{"formula": "monoclinic Cd6S2SeTe3", "sg": "No. 8", "case": "biaxially strained by +1% in the (001) plane", "xc": "hybrid DFT (HSE06)", "calculated minimum direct band gap [eV]": 1.281}
{"formula": "Cu2ZnSiTe4(001) (I-42m) on top of InAs(100) (F-43m)", "xc": "r2SCAN+rVV10", "work of separation W_sep [J m⁻²]": 1.13, "shortest film–substrate distance [Å]": 2.36, "interface dipole [eV]": -0.48}
{"formula": "orthorhombic MgNi2AsP", "sg": "No. 42", "xc": "HSE12", "remark": "doubtful: the cell and its end members may not have kept one structure", "mixing energy relative to MgNi2P2 and MgNi2As2 in the I4/mmm structure [meV per atom]": 10.22}
{"formula": "hexagonal WC", "sg": "P-6m2", "case": "+2.4% uniaxial strain along [0001]", "xc": "optPBE-vdW", "wavenumber of the lowest-lying optical phonon at the Brillouin zone centre (negative if imaginary) [cm⁻¹]": 505.5}
{"formula": "rhombohedral Ti2GeC", "sg": "No. 160", "xc": "HISS", "wavenumber of the lowest-lying optical phonon at the Brillouin zone centre (negative if imaginary) [cm⁻¹]": 126.0}
{"formula": "monoclinic Rb2ZnCdOSe2", "sg": "No. 8", "xc": "PBEsol+U", "remark": "doubtful: it includes the strain energy of another functional's geometry", "mixing energy relative to Rb2Cd2OSe2 and Rb2Zn2OSe2 in the C2/m structure [meV per atom]": 7.458}
{"formula": "calcium oxide", "case": "shear strain of +1.8% between the [110] and [001] directions", "xc": "r2SCAN+D4", "low-frequency dielectric constant": 13.8, "expt.": "unstrained CaO (Fm-3m): static permittivity = 11.8 (283 K, dielectric measurement at 2 MHz)"}
{"formula": "rhombohedral NaSr3CoO6", "sg": "No. 167", "xc": "r2SCAN+U", "average Bader volume per Na atom [Å3]": 7.8, "average Bader volume per Sr atom [Å3]": 16.2, "average Bader volume per Co atom [Å3]": 6.6, "average Bader volume per O atom [Å3]": 14.1}
{"formula": "K5CuBi2", "sg": "R-3m", "xc": "DFT (PBEsol)", "heat of formation [eV atom⁻¹]": -0.30}
{"formula": "cubic PtIn6Ga2O8", "sg": "No. 225", "xc": "DFT (r2SCAN)", "1D RMS atomic displacement (Pt, 0 K) [pm]": 2.6, "1D RMS atomic displacement (Pt, 300 K) [pm]": 5.8}
{"formula": "monoclinic BaPt2P3", "sg": "No. 14", "case": "conduction electrons", "xc": "r2SCAN+SOC", "remark": "The undoped crystal's own electrons and holes change the coefficient by 10 μV/K or more up to 10¹⁸ per cm³ at 300 K, up to 10²⁰ at 600 K and up to 10²⁰ at 900 K, and the second set's often at heavier doping and lower temperature too. Those values, of which some even have their sign reversed, hang on the gap, and on giving electrons and holes the same relaxation time. r2SCAN usually makes a gap too narrow. HSE06 gives these bands a gap of 0.46 eV", "thermopower S with 1e+18 carriers/cm³ at 300 K [μV/K]": -213, "thermopower S with 1e+19 carriers/cm³ at 300 K [μV/K]": -336, "thermopower S with 1e+20 carriers/cm³ at 300 K [μV/K]": -172, "thermopower S with 1e+21 carriers/cm³ at 300 K [μV/K]": -51}
{"formula": "CuInS2", "sg": "R3m", "case": "electrons", "xc": "r2SCAN+SOC", "remark": "The undoped crystal's own electrons and holes change the coefficient by 10 μV/K or more up to 10²⁰ per cm³ at 300 K, up to 10²⁰ at 600 K and up to 10²⁰ at 900 K, and the second set's often at heavier doping and lower temperature too. Those values hang on the overlap, and on giving electrons and holes the same relaxation time. r2SCAN can close a real gap. HSE06 gives these bands a gap of 0.02 eV", "thermopower S with 1e+18 carriers/cm³ at 300 K [μV/K]": -32, "thermopower S with 1e+19 carriers/cm³ at 300 K [μV/K]": -38, "thermopower S with 1e+20 carriers/cm³ at 300 K [μV/K]": -70, "thermopower S with 1e+21 carriers/cm³ at 300 K [μV/K]": -19}
{"formula": "BaSrNBr", "sg": "R3m", "xc": "r2SCAN+rVV10 shifted to the HSE06 gap", "refractive index for 589 nm light polarised normal to the c axis": 2.38, "n (E ∥ c, λ = 589 nm)": 2.33}
{"formula": "ZnS(100) (F-43m) contacted by PtSn(10-10) (P6_3/mmc)", "xc": "r2SCAN+rVV10 with HSE06 band edges", "remark": "this method failed a lab check: a barrier's change between two metals on one substrate", "Schottky barrier to the conduction band [eV]": 1.68, "Schottky barrier to the valence band [eV]": 1.73}
{"formula": "monoclinic AgInGa4Te8", "sg": "No. 5", "case": "p-type conduction", "xc": "HSE06+SOC", "thermopower S with 1e+18 carriers/cm³ at 900 K [μV/K]": 341, "thermopower S with 1e+19 carriers/cm³ at 900 K [μV/K]": 429, "thermopower S with 1e+20 carriers/cm³ at 900 K [μV/K]": 247, "thermopower S with 1e+21 carriers/cm³ at 900 K [μV/K]": 82}
{"formula": "InZrF5", "sg": "C2/c", "xc": "hybrid DFT (HSE06)", "calculated band-gap energy [eV]": 4.31}
{"formula": "Ca2AlTaO6", "sg": "P4mm", "xc": "DFT (r2SCAN)", "electron mass m* in the basal (ab) plane [mₑ]": 1.7, "electron m* (∥ c) [mₑ]": 0.49}
{"formula": "monoclinic BiInTeS2", "sg": "No. 11", "case": "V_Bi center, optimal growth conditions for forming the defect", "xc": "r2SCAN+rVV10 with HSE06 band edges", "remark": "further charges may be stable", "formation energy for E_F in the middle of the band gap [eV]": 1.15}
{"formula": "tetragonal sodium gallate", "sg": "No. 122", "case": "biaxially strained by -1% in the (100) plane", "xc": "DFT (r2SCAN)", "wavenumber of the lowest-lying optical phonon at the Brillouin zone centre (negative if imaginary) [cm⁻¹]": 147.6, "mean electronic dielectric constant ε_∞": 2.952, "zero-frequency electronic refractive index (directional average)": 1.718}
{"formula": "Pt3Pb on top of Si(100)", "xc": "r2SCAN with HSE06 band edges", "remark": "this method failed its lab check", "Schottky barrier to the conduction band [eV]": 0.62, "Schottky barrier to the valence band [eV]": 0.50}
{"formula": "rhombohedral Ga5N2P2Sb", "sg": "No. 160", "xc": "PET-OMat-S (machine-learned potential)", "Hill-averaged shear modulus G_H [GPa]": 35.52, "Young's modulus (Voigt–Reuss–Hill average) [GPa]": 91.98, "C11 [GPa]": 119.4, "C12 [GPa]": 45.92, "C13 [GPa]": 48.66, "C33 [GPa]": 150.8}
{"formula": "rhombohedral K3ScCl6", "sg": "No. 148", "xc": "r2SCAN+rVV10", "zz component of the K electric-field-gradient tensor in its principal axis system [×10²¹ V/m²]": -0.59, "EFG asymmetry (K)": 0.73, "K quadrupolar coupling magnitude [MHz]": 0.859, "highest NQR transition frequency for K [MHz]": 0.466}
{"formula": "2H-tungsten diselenide", "case": "calculated at 300 K", "xc": "r2SCAN+rVV10", "frequency at which the normalised accumulated lattice thermal conductivity reaches 50% [cm⁻¹]": 68, "frequency at which the normalised accumulated lattice thermal conductivity reaches 90% [cm⁻¹]": 109}
{"formula": "ZrC on top of diamond(111)", "xc": "r2SCAN with HSE06 band edges", "remark": "this method failed its lab check", "Schottky barrier to the conduction band [eV]": 4.13, "Schottky barrier to the valence band [eV]": 1.16}